{"formula": "Rb3Gd(PO4)2", "sg": "P-3m1", "xc": "r2SCAN shifted to the HSE06 gap", "photon energy hν at the 1 per micron onset of direct absorption [eV]": 6.66, "calculated onset–gap separation (E_onset − E_gap) [eV]": 0.24, "photon energy hν at the 10 per micron onset of direct absorption [eV]": 8.18, "absorption coefficient at 589 nm from direct transitions [per μm]": 0.00, "maximum theoretical PV efficiency for a 0.5-micrometer-thick absorber (direct absorption only) [%]": 0.0}
{"formula": "hexagonal ordered LaPdSb0.5P0.5", "sg": "P-6m2", "xc": "DFT (r2SCAN)", "La 5d electron count per atom (filled states)": 1.9, "band center ε_5d − EF of occupied La states [eV]": -3.15, "La 4f electron count per atom (filled states)": 0.2, "band center ε_4f − EF of occupied La states [eV]": -2.30, "Pd 4d electron count per atom (filled states)": 9.3, "band center ε_4d − EF of occupied Pd states [eV]": -3.65}
{"formula": "rhombohedral Rh3Te8", "sg": "R-3", "xc": "DFT (r2SCAN)", "intrinsic resistivity at 300 K [μΩ cm]": 59.0}
{"formula": "rhombohedral ordered Cd0.6Mg0.4S0.8Te0.2", "sg": "R3m", "xc": "GW (G0W0 from r2SCAN)", "calculated smallest direct gap [eV]": 1.876}
{"formula": "tetragonal Au2BaGaSn", "sg": "P4/nmm", "xc": "DFT (r2SCAN)", "electric field gradient Vzz at Ba [×10²¹ V/m²]": 0.86, "barium electric field gradient (EFG) asymmetry parameter": 0.00, "modulus of the barium nuclear quadrupole coupling e²Qq/h [MHz]": 4.92, "position of the highest-frequency peak in the barium NQR spectrum [MHz]": 2.46, "electric field gradient Vzz at Ga [×10²¹ V/m²]": -0.84, "gallium electric field gradient (EFG) asymmetry parameter": 0.00}
{"formula": "famatinite-type In0.75Ga0.25As", "observed": "In0.75Ga0.25As (alloy, F-43m): band gap = 0.57 eV (13 K, photoluminescence)", "xc": "hybrid DFT (HSE06)", "calculated energy band gap [eV]": 0.53}
{"formula": "triclinic FeNa4O4(1-12)", "sg": "P-1", "case": "terminated by O (out of Na4O4), with Na (out of Na2FeO2), NaFeO2 (out of Na2FeO2), Na4O3 (out of Na4O4) and Na2FeO2 beneath", "xc": "r2SCAN+U", "sphere-integrated magnetisation of the outermost iron atoms [Bohr magnetons]": 3.03}
{"formula": "P-4m2 AlInP2(001) [zincblende (100)] on I-42d ZnSiAs2(100), fit 4", "xc": "r2SCAN+rVV10", "remark": "not checked against measurements", "valence band offset Ev(film) − Ev(substrate) [eV]": -0.51, "conduction band offset Ec(film) − Ec(substrate) [eV]": -0.04}
{"formula": "monoclinic As2K", "sg": "C2/m", "case": "cesium-on-potassium substitution, 1-in-12 replacement", "xc": "optB88-vdW", "remark": "doubtful: it includes the strain energy of another functional's geometry", "substitutional energy [eV]": 0.02}
{"formula": "trigonal Al2Au4Ti3", "sg": "P-3m1", "xc": "DFT (r2SCAN)", "Ti 3d electron count per atom (filled states)": 2.9, "band center ε_3d − EF of occupied Ti states [eV]": -2.01, "Au 5d electron count per atom (filled states)": 9.6, "band center ε_5d − EF of occupied Au states [eV]": -5.62, "Al 3p electron count per atom (filled states)": 2.8, "band center ε_3p − EF of occupied Al states [eV]": -3.76}
{"formula": "triclinic O20V5W3", "sg": "P1", "xc": "r2SCAN+U and HSE06", "remark": "signs depend on the cell's orientation", "e11 [C/m²]": -0.23, "e12 [C/m²]": 0.08, "e13 [C/m²]": 0.05, "e14 [C/m²]": 0.01, "e15 [C/m²]": 0.00, "e16 [C/m²]": 0.00}
{"formula": "monoclinic Al9Ba2Pd3", "sg": "C2/c", "xc": "DFT (r2SCAN)", "distance between the nearest palladium and aluminum atoms [angstrom]": 2.64, "shortest Al–Al bond length [angstrom]": 2.68, "distance between the nearest barium and aluminum atoms [angstrom]": 3.18}